Simulation summary

With r²SCAN, we obtain for Sr2CmNbO6 (P21/c) a principal component of the electric field gradient at the strontium site of -5.02 ×10²¹ V/m², a η$_Q$(Sr) of 0.12, an absolute value of eQV_zz/h at the strontium nucleus of 37.0 MHz, a highest pure quadrupole resonance frequency of strontium of 6.16 MHz, a principal component of the electric field gradient at the niobium site of 1.73 ×10²¹ V/m² and a η$_Q$(Nb) of 0.74. With PET-OMAD-S (machine-learned potential), we obtain for Pb$_2$SiC (R3m) (remark: without LO-TO splitting) an ω$_{max}$(Γ) of 782 cm-1. With r²SCAN, we obtain for HfTaPd6 (P63/mmc) a small-sphere absorption in water over the 400–700 nm range of 7.3 μm²/μm³ and a small-sphere absorption in water over the 700–1350 nm range of 2.5 μm²/μm³. With r²SCAN, we obtain for Au$_2$AlSn$_2$ (Cmc2$_1$) an Au 5d contribution to N(E$_F$) in states per eV per Au atom of 0.056, an Al 3p contribution to N(E$_F$) in states per eV per Al atom of 0.27, a Sn 5s contribution to N(E$_F$) in states per eV per Sn atom of 0.036 and a Sn 5p contribution to N(E$_F$) in states per eV per Sn atom of 0.33. With r2SCAN+U, we obtain for KHg$_2$Np$_3$Cl$_{12}$ (C2/m) an onset of opposite-spin states below the top of the valence band of 0.20 eV and an energy separation between the spin-up and spin-down conduction band minima of 0.94 eV. With r2SCAN+U, we obtain for Mn$_3$GeO$_4$ (Pmn2$_1$) a 2p-projected electron count per O site in the occupied bands of 5.2 and an occupied O 2p band centre relative to the VBM of -4.20 eV. Calculations on GaAlF$_6$ (R32) with r²SCAN yield a largest principal value of the r2SCAN BTE lattice thermal conductivity tensor at 300 K of 10.83 W m⁻¹ K⁻¹. With r²SCAN, we obtain for YLuO2H2 (P-4m2) a lowest ω$_{opt}$(Γ) (< 0 if imaginary) of 90.32 cm-1, a mean clamped-ion dielectric constant of 4.491, a direction-averaged n(0) of 2.119 and a birefringence (n$_e$ − n$_o$) of 0.002. Calculations on Ti2Be (I4/mcm) with r²SCAN yield a density of 4.13 g/cm3, an energy relative to competing phases of 48 meV/atom, an atomization energy per atom of 4.47 eV per atom and a total DOS at the Fermi energy of 0.46 per eV per atom. With r²SCAN, we obtain for Sr3CaMg (C2/m) a ΔE$_{hull}$ of 43 meV/atom, an atomization energy per atom of 1.84 eV per atom and a density of 2.36 g/cm3. Calculations on cadmium selenide (CdSe) (R3m) with r2SCAN+rVV10 yield a F$_{vib}$ including zero-point energy at 50 K of 21 meV/atom, a F$_{vib}$ including zero-point energy at 100 K of 14 meV/atom, a F$_{vib}$ including zero-point energy at 200 K of -14 meV/atom, a F$_{vib}$ including zero-point energy at 298 K of -53 meV/atom, a F$_{vib}$ including zero-point energy at 600 K of -218 meV/atom and a F$_{vib}$ including zero-point energy at 1000 K of -496 meV/atom. With GGA-PBEsol, we obtain for CrB-type NdPt a formation enthalpy of -1.04 eV per atom. Measurements on NdPt (Pnma) find a formation enthalpy of -208.8 kJ/mol (direct synthesis calorimetry at 1477 K). With r2SCAN+rVV10 with HSE06 band edges, we obtain for WTeS on PtS2 a conduction band offset (WTeS relative to PtS$_2$) of -0.105 eV. Calculations on Tl2MgVF6 (Fm-3m) with r2SCAN+U yield an onset of opposite-spin states below the top of the valence band of 2.70 eV and an energy separation between the spin-up and spin-down conduction band minima of 0.12 eV. Calculations on CoCrF$_6$ (P$\bar{1}$) with r2SCAN+U yield a u$_{rms}$(Co) along a at 298 K of 0.075 Å, an RMS atomic displacement (Co, b axis, 298 K) of 0.074 Å, an rms thermal displacement of Co atoms parallel to c at 298 K of 0.069 Å, a u$_{rms}$(Cr) along a at 298 K of 0.073 Å, an RMS atomic displacement (Cr, b axis, 298 K) of 0.072 Å and an rms thermal displacement of Cr atoms parallel to c at 298 K of 0.068 Å. Calculations on Ca$_2$Mg$_3$Rh (R$\bar{3}$m) with r²SCAN yield a net magnetic moment μ of 0.18 Bohr magnetons per atom.